DFT results

When Mg2Ga (P-62c) at ambient pressure is measured, the volume is 20.15 Å³/atom (diffraction). At the r2SCAN level, Mg2Ga [P-62c] (at 4 GPa) shows an atomic volume of 18.5 Å3/atom. According to HSE06, IrRuCu2Al4 [P3m1] has an atomic volume of 14.5 Å3/atom.